Calculated properties

compound; symmetry; functional; bulk modulus B_0 [GPa]; lab value
HfW2Mn9; R-3m; DFT-r2SCAN; 104; -
ilmenite-type NaMgCl3; -; DFT-r2SCAN; 32; -
Zr4NiSn; I422; MACE-MPA-0 (machine-learned potential); 109; -
LaFeO3; Imma; r²SCAN+U; 179; LaFeO3 (Pnma): bulk modulus 172 GPa (high-pressure diffraction)
Sc2W3Si4; Pnma; DFT-r2SCAN; 193; -
Sc3Pd7Si4; C2/m; DFT-r2SCAN; 153; -
Zr2CuAl; P4/mmm; DFT-r2SCAN; 115; -
Fe4Pt5; I4/mmm; DFT-r2SCAN; 211; -